Calculations on Ba2RhNbO6 [Cmcm] (start: r²SCAN) with G₀W₀@r2SCAN yield a least direct gap by G0W0 from r2SCAN of 1.38 eV and an excess of the least direct gap over the band gap by G0W0 from r2SCAN of 0.11 eV. With r2SCAN meta-GGA, we obtain for Hf<sub>6</sub>RuBi<sub>2</sub> [P-62m, #189] a density of 13.44 g/cm³, an energy above competing phases of 22 meV/atom, a cohesive energy of 5.76 eV/atom and a states at Fermi level of 0.60 per eV per atom. Calculations on Re<sub>4</sub>BC [P-6m2, #187] with r2SCAN meta-GGA yield a bulk modulus of 400 GPa. With HSE06 hybrid DFT, we obtain for double perovskite Cs<sub>2</sub>AgInBr<sub>6</sub> [Fm-3m, #225] a theoretical least direct gap of 1.28 eV. As measured, it has an optical gap of 2.36 eV (powder, diffuse reflectance). With r2SCAN+U, we obtain for Mn<sub>2</sub>AlOsO<sub>6</sub> [R3, #146] a density of 6.85 g/cm³. Calculations on BiF<sub>5</sub> [C222<sub>1</sub>, #20] with r2SCAN+D4 yield a density of 5.85 g/cm³ and an energy above competing phases of 8 meV/atom. In the lab, BiF5 (tetragonal, I4/m) shows a density of 5.4 g/cm³. With optB86b-vdW, we obtain for the (001) surface of CoRu [Cmcm] (11.7 Å film) a density of states within about 0.2 eV of the Fermi level of 1.482 states/eV per atom, a spin polarisation near the Fermi level of -1.86 % and a largest spin moment on one atom of 1.198 μB. With DFT (PBE), we obtain for SnSi2C3 [I-4m2] a hole mass (harmonic mean over directions) of 0.432 m_e. Calculations on Sr<sub>2</sub>Cd<sub>2</sub>P<sub>2</sub>Te [R-3m, #166] with r2SCAN+rVV10 yield a volume of 27.1 Å³/atom. With r2SCAN meta-GGA, we obtain for Zr<sub>3</sub>Pd<sub>4</sub>As<sub>4</sub> [P-43m, #215] an electronic permittivity of 17.98. Calculations on La2PtGe [R-3m] with r2SCAN meta-GGA yield a formation energy of -1.00 eV/atom. Calculations on NbFeSb half-Heusler (at 6 GPa) with GW (G₀W₀@PBE) yield a theoretical smallest direct gap of 0.928 eV. Calculations on TbAl [Pbcm, #57] with r2SCAN meta-GGA yield a volume of 23.4 Å³/atom. With r2SCAN+rVV10, we obtain for BaMgSi [Pnma, #62] a density of 3.83 g/cm³, an energy above competing phases of 49 meV/atom and a cohesive energy of 3.40 eV/atom. Measurements on BaMgSi (anti-PbFCl type, P4/nmm) find a density of 3.76 g/cm³ (from cell volume, X-ray). With r2SCAN meta-GGA, we obtain for Ca<sub>2</sub>ZnAl<sub>2</sub>Si [P-6m2, #187] a density of 2.75 g/cm³, an energy above competing phases of 114 meV/atom, a cohesive energy of 3.25 eV/atom and a states at Fermi level of 0.50 per eV per atom. With r2SCAN+rVV10, we obtain for Ti<sub>2</sub>O<sub>3</sub>(C<sub>2</sub>O<sub>4</sub>) [P-1, #2] a volume of 10.9 Å³/atom.